First-principles data

[DFT (r2SCAN)] In₂Ga₂AlSb₅ (C222₁): a-axis lattice constant = 6.307 Å, unit-cell edge length b = 31.59 Å, lattice constant c = 6.309 Å, mass per unit volume = 5.310 g/cm3, average nearest-neighbor distance = 2.704 Å, shortest bond length from Al to its first coordination sphere = 2.668 Å
[DFT (r2SCAN)] A15 Mo₃Ir, Ti_{Mo}, 1 in every 24 substituted: a-axis lattice constant = 4.967 Å, mean distance between the dopant and its 14 nearest neighbours = 2.884 Å, ΔV_atom/V_atom = 0.002 %
[BLYP] CrB-type ScSi (Cmcm): a-axis lattice constant = 4.053 Å, unit-cell edge length b = 10.002 Å, lattice constant c = 3.712 Å; vs measured: a = 3.988, b = 9.882, c = 3.659 Å (powder, experimental cell quoted from ICSD 42946, on the paper's own axes)
[DFT (r2SCAN)] dicalcium cuprate (Immm), under 20 GPa pressure: a-axis lattice constant = 3.037 Å, unit-cell edge length b = 3.667 Å, lattice constant c = 11.75 Å, mass per unit volume = 4.866 g/cm3, average nearest-neighbor distance = 1.983 Å, shortest bond length from Ca to its first coordination sphere = 2.217 Å; vs measured: Ca2CuO3 (Immm): a = 3.259, b = 3.779, c = 12.239 Å (diffraction, on the paper's own axes); Ca2CuO3 (Immm) at ambient pressure: density 4.21 g/cm³ (single crystal, X-ray density)
[DFT (r2SCAN)] Ca₂GaAl (Cmcm), Zn_{Al}, 1 in every 8 substituted: a-axis lattice constant = 9.258 Å, unit-cell edge length b = 7.657 Å, lattice constant c = 5.530 Å, mean distance between the dopant and its 4 nearest neighbours = 2.686 Å, ΔV_atom/V_atom = -0.307 %
[DFT (r2SCAN)] Ga₇P₃As₂Sb₂ (Cm): a-axis lattice constant = 6.996 Å, unit-cell edge length b = 4.034 Å, lattice constant c = 23.25 Å
[DFT-PBE] skutterudite rhodium triantimonide: a-axis lattice constant = 9.376 Å; vs measured: a = 9.229 Å
[DFT (r2SCAN)] Fe2Co2PtNi3 (Pmm2): a-axis lattice constant = 3.611 Å, unit-cell edge length b = 3.618 Å, lattice constant c = 7.104 Å
[DFT (r2SCAN)] famatinite-type Cu₃AsSe₄, -0.8% uniaxial deformation along [001]: a-axis lattice constant = 5.583 Å, lattice constant c = 10.97 Å, mass per unit volume = 5.649 g/cm3, average nearest-neighbor distance = 2.391 Å, shortest bond length from Cu to its first coordination sphere = 2.378 Å, largest Cu–ligand distance in the first coordination shell = 2.404 Å; vs measured: unstrained Cu3AsSe4 (I-42m): a = 5.57, c = 10.957 Å (298 K), density 5.61 g/cm³
[r²SCAN-L] Mg3Sb2 (P-3m1): a-axis lattice constant = 4.543 Å, lattice constant c = 7.213 Å; vs measured: a = 4.582, c = 7.243 Å (La2O3 type, alpha form)
[DFT-PBEsol] NaSr₂Ta₃O₉ (P3̄m1): a-axis lattice constant = 5.650 Å, lattice constant c = 6.915 Å
[DFT (r2SCAN)] GeSiO₄ (Cm), ordering with Cm symmetry, 75% of pairs unlike: a-axis lattice constant = 9.797 Å, unit-cell edge length b = 10.40 Å, lattice constant c = 5.083 Å, mass per unit volume = 2.461 g/cm3, average nearest-neighbor distance = 1.644 Å
[DFT (r2SCAN)] La₂CuAu₃Sn₄ (P4̄m2): a-axis lattice constant = 4.593 Å, lattice constant c = 11.31 Å, mass per unit volume = 9.796 g/cm3, average nearest-neighbor distance = 2.852 Å
[DFT-PBEsol] Cr2InSe4 (I41/amd), Cd substituting for In, 1 in 4: a-axis lattice constant = 7.615 Å, lattice constant c = 10.78 Å, mean distance between the dopant and its 4 nearest neighbours = 2.620 Å, ΔV_atom/V_atom = -0.731 %
[DFT-PBE] Heusler Ni₂VSn (Fm3̄m): a-axis lattice constant = 6.059 Å; vs measured: a = 6.04 Å (L2_1)
[r²SCAN+D3] Laves phase CsBi₂: a-axis lattice constant = 9.698 Å; vs measured: a = 9.76 Å (C15 Cu2Mg type)
[DFT (r2SCAN)] GaAl₂P₂Sb (I4̄m2), (001)-plane biaxial strain: +1%: a-axis lattice constant = 4.067 Å, lattice constant c = 16.98 Å, mass per unit volume = 3.635 g/cm3, average nearest-neighbor distance = 2.446 Å, shortest bond length from P to its first coordination sphere = 2.411 Å, largest P–ligand distance in the first coordination shell = 2.419 Å
[DFT (r2SCAN)] Y₄AuZn (P4/mmm), (001)-plane biaxial strain: +2.4%: a-axis lattice constant = 3.656 Å, lattice constant c = 12.32 Å, mass per unit volume = 6.228 g/cm3, average nearest-neighbor distance = 3.095 Å, shortest bond length from Zn to its first coordination sphere = 3.089 Å, largest Zn–ligand distance in the first coordination shell = 3.089 Å
[DFT (r2SCAN)] Ba₃SrMg₈ (R3m), Li_{Mg} (site 4 of 4), 1 in every 32 substituted: a-axis lattice constant = 6.575 Å, lattice constant c = 32.20 Å, mean distance between the dopant and its 6 nearest neighbours = 3.324 Å, ΔV_atom/V_atom = 0.059 %
[revTPSS] K₃Cu₃Th₂S₇ (Cmcm): a-axis lattice constant = 4.030 Å, unit-cell edge length b = 14.380 Å, lattice constant c = 24.418 Å
[DFT (r2SCAN)] double perovskite strontium yttrium tantalate: a-axis lattice constant = 5.808 Å, unit-cell edge length b = 5.883 Å, lattice constant c = 10.069 Å, β = 125.03 degrees
[DFT (r2SCAN)] Re₂P (Pnma): a-axis lattice constant = 5.524 Å, unit-cell edge length b = 2.945 Å, lattice constant c = 10.052 Å; vs measured: a = 5.54, b = 2.939, c = 10.04 Å (diffraction, on the paper's own axes)
[DFT (r2SCAN)] Sc₆As₅Te (C2/m): a-axis lattice constant = 6.798 Å, unit-cell edge length b = 11.75 Å, lattice constant c = 6.790 Å
[DFT (r2SCAN)] antiferroelectric sodium cyanide (Pmmn): a-axis lattice constant = 3.604 Å, unit-cell edge length b = 5.397 Å, lattice constant c = 4.851 Å, mass per unit volume = 1.725 g/cm3, average nearest-neighbor distance = 1.604 Å, avg. distance from Na to its 8 NNs = 2.673 Å; vs measured: a = 3.621, b = 5.446, c = 4.823 Å (5 K, neutron powder diffraction, on the paper's own axes); NaCN (Fm-3m): density 1.6 g/cm³ (298 K)